{"formula": "HfZrTiNi₄As₄", "sg": "Pm, #6", "xc": "DFT (r2SCAN)", "mean Bader basin volume (Hf) [Å³]": 13.4, "mean Bader basin volume (Zr) [Å³]": 13.6, "mean Bader basin volume (Ti) [Å³]": 10.5, "mean Bader basin volume (Ni) [Å³]": 12.9, "mean Bader basin volume (As) [Å³]": 20.4}
{"formula": "Cs₂BeS₂", "sg": "P2₁/c, #14", "xc": "r2SCAN+rVV10", "electron density of states mass [m_e]": 0.43, "effective density of conduction states at 300 K [per cm³]": 7e+18, "distance to the next conduction band [eV]": 0.11, "hole mass [m_e]": 4.0, "hole density of states mass [m_e]": 6.1, "effective density of valence states at 300 K [per cm³]": 3.7e+20}
{"formula": "LuRe2", "sg": "P63/mmc", "xc": "DFT (r2SCAN)", "vibrational free energy (50 K) [meV/atom]": 24, "vibrational free energy (100 K) [meV/atom]": 19, "vibrational free energy (200 K) [meV/atom]": -4, "vibrational free energy (298 K) [meV/atom]": -38, "vibrational free energy (600 K) [meV/atom]": -187, "vibrational free energy (1000 K) [meV/atom]": -445}
{"formula": "W₂Ru", "sg": "Cmmm, #65", "xc": "DFT (LDA)", "density of states within about 0.2 eV of the Fermi level [states/eV per atom]": 0.811}
{"formula": "dilithium tartrate", "sg": "Cc, #9", "case": "at 300 kelvin", "xc": "r2SCAN+rVV10", "cubic forces at classical thermal displacements percent of harmonic": 13}
{"formula": "defect chalcopyrite CdIn2Te4", "sg": "I-4", "xc": "DFT-PBE", "lattice constant a [Å]": 6.409, "lattice constant c [Å]": 12.699, "experimental value": "a = 6.205, c = 12.401 Å (X-ray diffraction)"}
{"formula": "NaFeO3", "sg": "R-3", "xc": "r2SCAN+U", "mean electron mass [electron masses]": 4.20}
{"formula": "Ti5MnFe6", "sg": "Immm", "xc": "DFT (r2SCAN)", "nearest neighbours (Ti–Fe) [Å]": 2.53, "nearest neighbours (Mn–Fe) [Å]": 2.60}
{"formula": "MnCu₄ZnAl₂", "sg": "P4/mmm, #123", "case": "V_Cu[0], supercell size: 32 atoms", "xc": "optB88-vdW", "density of states within about 0.4 eV of the Fermi level [states/eV per atom]": 0.388, "spin polarisation near the Fermi level [%]": -19.15, "net spin moment of the cell [μB]": 12.46, "largest spin moment on one atom [μB]": 3.235}
{"formula": "CaNi₂Si₂", "sg": "I4/mmm, #139", "xc": "DFT (r2SCAN)", "resistivity at 300 K (a) [μΩ cm]": 14, "resistivity at 300 K (c) [μΩ cm]": 12}
{"formula": "Mg₃IrAl₃Si₂", "sg": "P-62m, #189", "xc": "DFT (r2SCAN)", "reflectance (450 nm) [%]": 45, "reflectance (550 nm) [%]": 55, "reflectance (633 nm) [%]": 50, "reflectance (650 nm) [%]": 48}
{"formula": "(001)-oriented TaNbC surface", "sg": "C2/m, #12", "case": "C-terminated, with Ta beneath", "xc": "DFT (r2SCAN)", "work function [eV]": 5.2}